Calculated properties

MgZr₂O₅ (Cmcm) by r2SCAN meta-GGA => V_zz(Mg) 0.88 ×10²¹ V/m², (V_xx − V_yy)/V_zz at the Mg site 0.32, size of the Mg NMR quadrupolar coupling C_Q 4.22 MHz, max. NQR freq. (Mg) 1.24 MHz, V_zz(Zr) -4.18 ×10²¹ V/m², (V_xx − V_yy)/V_zz at the Zr site 0.65
ThPb₃ (Pm3̄m) by r2SCAN meta-GGA => cell volume per atom 29.3 Å³/atom [lab value: volume = 28.61 Å³/atom (diffraction)]
WAlSi (P3₂12) by r2SCAN meta-GGA => optical reflectivity R at 450 nm 40 %, optical reflectivity R at 550 nm 43 %, optical reflectivity R at 633 nm 44 %, optical reflectivity R at 650 nm 44 %
VCrPt₄ (Pmmm), -1.5% uniaxial strain along [010] by r2SCAN meta-GGA (remark: doubtful) => longest center-to-vertex distance in the Pt coordination polyhedron 2.891 Å, mean ε_trans 0.605 %
HfSnSi₂O₇ (C2), tin-site indium (InSn) by DD-RSH-CAM => charge-state transition level (1−/1+) referenced to the VBM 2.91 eV, charge-state transition level (1−/1+) under the CBM 2.27 eV
CaLa2CBi (P4/mmm) by r2SCAN+rVV10 => D(E_F) 0.48 per eV per atom
ordered Cd₀.₈Zn₀.₂Te (Cm), neutral missing tellurium atom (VTe) (site 1 of 5), 30-atom cell by GW (G0W0@r2SCAN) => calculated widest gap in the density of states around E_F 2.019 eV, calculated electronic gap between occupied and empty levels 2.019 eV [lab value: Cd0.8Zn0.2Te (alloy, F-43m): optical gap = 1.57 eV (300 K, transmission cut-on energy, optical transmission)]
AgC₄N₃ (Ima2), (010) facet by r2SCAN+rVV10 => VBM depth below vacuum 6.19 eV
Mg₂LaSc₃Zr₂O₂ (Fmmm) by DFT (PBEsol) => formation energy from the elements -1.19 eV per atom
Cu2TiIn (P63/mmc) by r2SCAN meta-GGA => ρ × λ (worst axis) 25.6 ×10⁻¹⁶ Ω m²
CaZrO3 (R-3c) by r2SCAN meta-GGA => V_zz(Ca) 5.05 ×10²¹ V/m², (V_xx − V_yy)/V_zz at the Ca site 0.00, size of the Ca NMR quadrupolar coupling C_Q 4.98 MHz, max. NQR freq. (Ca) 1.07 MHz, V_zz(Zr) 3.16 ×10²¹ V/m², (V_xx − V_yy)/V_zz at the Zr site 0.00
TaNbV2C3 (R3m) by rev-vdW-DF2 => DOS near E_F (about ±0.2 eV) 0.531 states/eV per atom
In3BN2P2 (P-4m2) by DFT (PBEsol) => DOS near E_F (about ±0.2 eV) 0.121 states/eV per atom
La3Co4Al4 (I-43m) by r2SCAN meta-GGA => V_zz(La) -19.6 ×10²¹ V/m², (V_xx − V_yy)/V_zz at the La site 0.06, size of the La NMR quadrupolar coupling C_Q 97.6 MHz, max. NQR freq. (La) 20.9 MHz, V_zz(Co) -1.72 ×10²¹ V/m², (V_xx − V_yy)/V_zz at the Co site 0.06
Ba5Sb2Te (Cmcm) by r2SCAN+rVV10 => largest local moment 0.05 μ_B, J_s 0.02 T, Fermi-level spin polarization magnitude 23 %
Ca₂PtNiGe₂ (P4̄m2) by PET-OMat-S (machine-learned potential) => min. optical phonon freq. at Γ (imag. as negative) 60.89 1/cm
Ca₄SeSF₄ (C2/m) by DFT (PBEsol) => effective mass of electrons 0.59 m₀
Ba3CrN3 (P63/m), u: 7.0, double counting: following, bands: r2scan, kelvin: 600 by r2SCAN+DMFT at 600 K with U = 7 eV, paramagnetic => paramagnetic DMFT band gap 0.0 eV, DMFT mass enhancement 1.02, DMFT Sommerfeld coefficient per mole of formula units 3.6 mJ/(mol K²), largest screened local moment along one axis from paramagnetic DMFT 0.00 μ_B, max. local √⟨m_z²⟩ (DMFT) 1.612 μ_B
Ti₅TaC₅ (C2/m) by r2SCAN meta-GGA => D(E_F) with spin-orbit interaction 0.34 per eV per atom, cohesive energy including spin-orbit coupling 7.19 eV per atom
rutile-type ZrO2 (P42/mnm) by DFT (PBEsol) => low-frequency dielectric constant 35.5 [lab value: ZrO2 (phase not stated): static permittivity = 24 (approximate, gate dielectric)]
ordered LaGaTe₀.₅Se₁.₅ (Pm) by PET-OMAD-S (machine-learned potential) => min. optical phonon freq. at Γ (imag. as negative) 37.42 1/cm
KPuSn₂Cl₈ (P1̄) by r2SCAN+U => Pu-projected spin moment magnitude from a calculation with spin-orbit coupling 4.57 μ_B, total spin mag. moment incl. SO coupling 4.85 μB per formula unit
CsCl-type CoSi (Pm3̄m), +1.6% uniaxial strain along [001], other dimensions held by N12 => net magnetic moment μ 0.25 μB per atom
film of CaF₂(111) on Al₄C₃(0001) by r2SCAN+rVV10 => work of separation 0.429 J/m2, shortest nearest-neighbour distance across the interface 1.91 Å, interfacial dipole shift -1.12 eV
MgNiGeO₄ (Imma), at 600 K by r2SCAN+U => force from third-order IFCs as % of that from second-order IFCs at classical thermal displacements 23, percentage of the inverse lifetime of heat-carrying phonons due to four-phonon collisions 5, tunnelling contribution as a percentage of thermal conductivity 5
film of MgAu(110) on Cu(111), coincidence cell 2 by r2SCAN+rVV10 => work of separation 2.47 J/m2, shortest nearest-neighbour distance across the interface 2.50 Å, contact potential difference Φ(MgAu) − Φ(Cu) -0.833 eV
film of W₅Si₃(100) on SiO₂(001) (I4̄2d) by r2SCAN+rVV10 => shortest nearest-neighbour distance across the interface 2.16 Å, interfacial dipole shift 0.15 eV
MoSnS₄ (Pmmn) by DFT (PBEsol) => DOS near E_F (about ±0.4 eV) 0.451 states/eV per atom
CaRh2IrC (P4/mmm) by r2SCAN meta-GGA => mean Bader atomic volume of calcium 11.1 Å^3, mean Bader atomic volume of rhodium 16.8 Å^3, mean Bader atomic volume of iridium 18.9 Å^3, mean Bader atomic volume of carbon 7.5 Å^3
MgIr₃ (Imm2) by r2SCAN meta-GGA => average interband ε₂ between 800 and 2500 nm 46
HfSi on a Si(111) substrate, with Al segregated at the interface by r2SCAN with HSE06 band edges (remark: this method failed its lab check) => Schottky barrier to the conduction band 0.64 eV, Schottky barrier to the valence band 0.47 eV
MgO (Fm3̄m), gallium–titanium defect pair (GaMg–TiMg) by r2SCAN meta-GGA => E_rel (lowest found at r = 4.21 Å, q = +3, zero at the nearest pair) -0.17 eV